B1 rubidium iodide (RbI) | PET-OMAD-S (machine-learned potential) | mean linear thermal expansion coefficient at 300 K 43.58 10⁻⁶/K | mean Grüneisen parameter at 300 K 1.662 | heat capacity at constant pressure at 300 K 52.80 J/(mol K) | entropy at 298.15 K 120.52 J/(mol K); vs expt.: linear thermal expansion coefficient = 39.7 10⁻⁶/K (NaCl structure, 298 K, X-ray camera), Grüneisen parameter = 1.51 (300 K), heat capacity = 53.2 J/(mol K) (298.15 K, evaluated compilation), standard entropy = 118 J/(mol K) (298.15 K, evaluated compilation)